First-principles data

According to DFT-r2SCAN, CrB-type TaB has an elastic compliance constant s11 at T = 0 K of 2.23 1/TPa, an elastic compliance constant s22 at T = 0 K of 1.91 1/TPa, an elastic compliance constant s33 at T = 0 K of 2.04 1/TPa, an elastic compliance constant s12 at T = 0 K of -0.44 1/TPa, an elastic compliance constant s13 at T = 0 K of -0.62 1/TPa and an elastic compliance constant s23 at T = 0 K of -0.33 1/TPa.

According to r2SCAN+rVV10, the (10-10) surface plane of BaCuAs (space group P6_3/mmc, No. 194) (terminated by half a plane of Ba, with CuAs beneath) has an isotropic part of the surface stress tensor (positive for tension) of -0.6 N/m.

At the DFT-r2SCAN level, Rh3InSnS2 (space group R-3m, No. 166) shows a distance between the nearest rhodium and sulfur atoms of 2.30 Å, a distance between the nearest rhodium and indium atoms of 2.80 Å and a distance between the nearest rhodium and tin atoms of 2.81 Å.

According to r2SCAN+U+rVV10, Na2Mn2Br7 (space group C2/m, No. 12) has a hole effective mass along a direction 22° from [10−1] of 1.3 m₀, a hole effective mass along a direction 12° from [101] of 2.7 m₀ and a hole eff. mass (b direction) of 5.3 m₀.

According to r2SCAN with HSE06 band edges, Si vacancy in Lu2Si2O7 (space group C2/m) has an ε(+2/+3) − Ev of 1.27 eV, an Ec − ε(+2/+3) of 5.26 eV, an ε(+1/+2) − Ev of 1.31 eV, an Ec − ε(+1/+2) of 5.23 eV, an ε(0/+1) − Ev of 2.31 eV and an Ec − ε(0/+1) of 4.23 eV.

At the DFT-r2SCAN level, Li18CaMg2Hf6Zr6N24 (space group C2/m, No. 12) shows a G-modulus of 127 GPa and a Young's modulus E of 298 GPa.

At the PBEsol+DMFT level, CsNbCl3 (space group P6_3/mmc, No. 194) (on the lattice of CsVCl3) shows a largest long-lived d-shell local moment in the paramagnetic state of 1.991 μ_B and a maximum equal-time d-shell moment of 2.320 μ_B.

According to DFT-r2SCAN, Cu2Ag3Au8 (space group P2/m, No. 10) has a Vzz at the Cu nucleus of -0.58 ×10²¹ V/m², an EFG asymmetry parameter η at the Cu site of 0.99, a Cu quadrupolar coupling magnitude of 3.09 MHz and a highest zero-field quadrupole resonance frequency of the Cu nuclei of 1.78 MHz.

According to DFT-r2SCAN, Cs3Na2ZnF9 (space group P-3m1, No. 164) has a magnetic moment on the zinc atom of 0.32 μ_B.

According to DFT-r2SCAN, MgZn2O3 (space group P-3m1, No. 164) has a Vzz at the Mg nucleus of 0.22 ×10²¹ V/m², an EFG asymmetry parameter η at the Mg site of 0.00, a Mg quadrupolar coupling magnitude of 1.07 MHz, a highest zero-field quadrupole resonance frequency of the Mg nuclei of 0.320 MHz, a Vzz at the Zn nucleus of -0.23 ×10²¹ V/m² and an EFG asymmetry parameter η at the Zn site of 0.00.

At the r2SCAN+rVV10 level, Ba3Pd4Sb4 (space group C2/m, No. 12) shows an interband ε2 at 0.5 eV of 31, an interband ε2 at 0.75 eV of 23, an interband ε2 at 1 eV of 20, an interband ε2 at 1.25 eV of 14, an interband ε2 at 1.5 eV of 13 and an interband ε2 at 2 eV of 8.3.

According to r2SCAN+D3(BJ), the point defect V_Pt (q = 0) (next to 3 Se and 3 Te) in ordered PtSe1.5Te0.5 (space group P1, No. 1) (36-atom cell) has a density of states within about 0.4 eV of the Fermi energy of 0.267 states/eV per atom.

According to r2SCAN shifted to the HSE06 gap, Th(TeO3)2 (space group P2_1/c, No. 14) has a refractive index in the long-wavelength limit of 2.01, a clamped-ion dielectric permittivity ε(∞) of 4.04, an index of refraction at 589 nm of 2.06, a Δn(λ → ∞) of 0.078, a 589 nm birefringence of 0.087 and an Abbe number (νd) of 31.

According to SevenNet-0 (machine-learned potential), K2Ag2ThS4 (space group C2/m, No. 12) (-1.6% uniaxial strain along [100]) has a frequency of the lowest Γ-point optical mode (negative values denote imaginary frequencies) of 51.96 cm⁻¹.

According to r2SCAN+rVV10, I-42d CdSnAs2(110) on I-42d AgInSe2(110) has a work of separation of 1.13 J/m2, a shortest interatomic distance across the interface of 2.54 Å and an interface dipole barrier of -0.30 eV.

According to r2SCAN+rVV10, Tl3Y2NpS6 (space group C2/m, No. 12) has a calculated band gap Eg of 1.46 eV.

Experimentally, MnMoO4 (C2/m) has a volume of 14.23 Å³/atom (diffraction). According to DFT-r2SCAN, MnMoO4 (space group I4_1md, No. 109) has a cell volume per atom of 10.7 Å^3/atom.

According to r2SCAN + SOC, CaGa2I6 (space group R3, No. 146) has a valence-band spin-splitting energy of 43 meV, a valence-band spin-splitting coefficient α of 0.25 eV Å and a spin splitting of the conduction band of 36 meV.

According to DFT-r2SCAN, Mg2Sn3 (space group Imma) has a nearest-neighbour Sn–Sn distance of 2.99 Å and a distance between the nearest magnesium and tin atoms of 3.00 Å.

At the DFT-PBEsol level, BaNiSn2Ge (space group I4mm, No. 107) shows an ab-plane ρ × λ of 18.05 10⁻¹⁶ Ω m², a ρ0 × λ (∥ c) of 23.50 10⁻¹⁶ Ω m², a Poisson's ratio (Voigt–Reuss–Hill average) of 0.250, a vL (polycrystal) of 4.137 km s⁻¹, a transverse sound velocity vt of the polycrystalline aggregate of 2.389 km s⁻¹ and a Debye characteristic temperature from elastic data of 277.7 K.

According to DFT-r2SCAN, BaHfAs2O8 (space group C2/m, No. 12) has a frequency of the lowest Γ-point optical mode (negative values denote imaginary frequencies) of 26.98 cm⁻¹, an average ε∞ of 3.041 and a direction-averaged n(0) of 1.744.

According to DFT-r2SCAN, NpRu2RhB2 (space group Cmmm) has a worst-axis resistivity scaling figure of merit ρ0 × λ of 20.9 ×10⁻¹⁶ Ω m² and a spin polarization of the current of -25 %.

According to DFT-r2SCAN, La3Ag3Ga2 (space group Cmcm, No. 63) has an interband ε2 at 0.5 eV of 67, an interband ε2 at 0.75 eV of 58, an interband ε2 at 1 eV of 42, an interband ε2 at 1.25 eV of 30, an interband ε2 at 1.5 eV of 22 and an interband ε2 at 2 eV of 15.

According to DFT-r2SCAN, In2NP (space group P3m1, No. 156) (P3m1 order with 25% unlike pairs) has a unit cell dimension a of 3.853 Å, a c of 12.65 Å, a calculated density of 5.608 g cm⁻³ and a mean nearest-neighbour (NN) spacing of 2.294 Å.

According to DFT-r2SCAN, the (001) surface plane of GeV2O5 (space group Cmcm, No. 63) has an E_surf of 0.74 J/m2.

According to DFT-r2SCAN, Y12Si5S28 (space group P1, No. 1) has an energy separation between the two highest valence bands of 0.03 eV.

According to DFT-r2SCAN, CrCo2Ga on Ge(001) has an interfacial energy of 1.28 J/m2.

When Tm2ZnS4 (Pnma) is measured, the band gap is 3.6 eV (olivine type). At the BEEF-vdW level, Tm2ZnS4 (space group Pnma) (remark: 4f levels left out) shows a calculated smallest valence-to-conduction band separation at the same k-point of 2.54 eV.

At the DFT-r2SCAN level, Ti2Rh2Au (space group P4/mbm, No. 127) shows a mean imaginary part of the interband dielectric function from 800 to 2500 nm of 42.

According to r2SCAN with HSE06 band edges, the point defect In_V in wolframite-type InVO4 (in the growth that favours it most) (remark: further charges may be stable) has an energy of defect formation with the Fermi level at the gap centre of 3.09 eV.

According to r2SCAN+U, BaTb2Mn2O7 (space group C2/m) has an O 2p electron count per atom (filled states) of 5.0 and an occupied O 2p band centre relative to EF of -3.93 eV.

According to PET-MAD-S 1.6 (machine-learned potential), Zr3SeS (space group Cmcm) has a G_VRH of 43.08 GPa, an aggregate Young's modulus Y (VRH) of 108.7 GPa, a max. Γ phonon freq. (computed cell) of 279.7 cm⁻¹, a formation energy referenced to the I4/mmm phases of Zr3Se2 and Zr3S2 of 14.70 meV atom⁻¹, a Poisson's ratio (Voigt–Reuss–Hill average) of 0.261 and a vL (polycrystal) of 4.699 km s⁻¹.